We ran r²SCAN on orthorhombic FrMgGaF6 [#74] and found that its computed min. direct gap is 6.73 eV, its computed energy gap including spin-orbit interaction is 6.63 eV and its computed spin-orbit-corrected direct band-gap energy is 6.70 eV.
We ran r2SCAN+U on trigonal MnSnTeO6 [#163] and found that its average Mn vibrational frequency ωav is 160 1/cm, its average Sn vibrational frequency ωav is 210 1/cm, its average Te vibrational frequency ωav is 257 1/cm and its average O vibrational frequency ωav is 468 1/cm.
When free carriers (electrons) in tetragonal strontium disulfide (SrS2) [#140] is calculated with r2SCAN + spin-orbit coupling, the maximum S²σ/τ at 300 K is 26 ×10¹⁰ W/(m K² s), the maximum S²σ/τ at 600 K is 78 ×10¹⁰ W/(m K² s) and the maximum S²σ/τ at 900 K is 120 ×10¹⁰ W/(m K² s).
We ran r2SCAN shifted to the HSE06 gap on tetragonal Zr4O5N2 [#108] and found that its lowest photon energy with direct absorption coefficient α_dir ≥ 1 μm⁻¹ is 4.07 eV, its computed absorption onset relative to the band gap is 0.48 eV, its lowest photon energy with direct absorption coefficient α_dir ≥ 10 μm⁻¹ is 4.43 eV, its optical absorption coefficient for vertical transitions at a wavelength of 589 nm is 0.00 per μm and its ideal solar conversion efficiency of a 0.5 micron thick PV cell without phonon-assisted absorption is 0.0 %.
We ran MS-PBEl on a neutral ruthenium vacancy defect in tetragonal Nb3Ru [#123] (32-atom cell, Ru-rich growth conditions) (remark: doubtful: it includes the strain energy of another functional's geometry) and found that its energy of formation is 3.64 eV.
When tetragonal NaAlSi [#129] is calculated with r²SCAN, the ρ(300 K) is 140.0 μΩ-cm. Experimentally, it has a resistivity of 900 μΩ cm (anti-PbFCl type, tetragonal, single crystal, in the basal plane, 300 K, four-terminal resistivity).
When cubic Rb4CdNp3O12 [#229] is calculated with r²SCAN, the energy above hull (E_hull) is 0.0 meV per atom, the atomisation energy per atom is 5.23 eV per atom, the mass per unit volume is 7.13 g cm⁻³ and the E_form (SOC) is -2.705 eV per atom.
When orthorhombic VMnGa5 [#65] is calculated with r²SCAN, the magnetisation μ0M is 0.33 T and the spin polarization P at the Fermi energy is 16 %.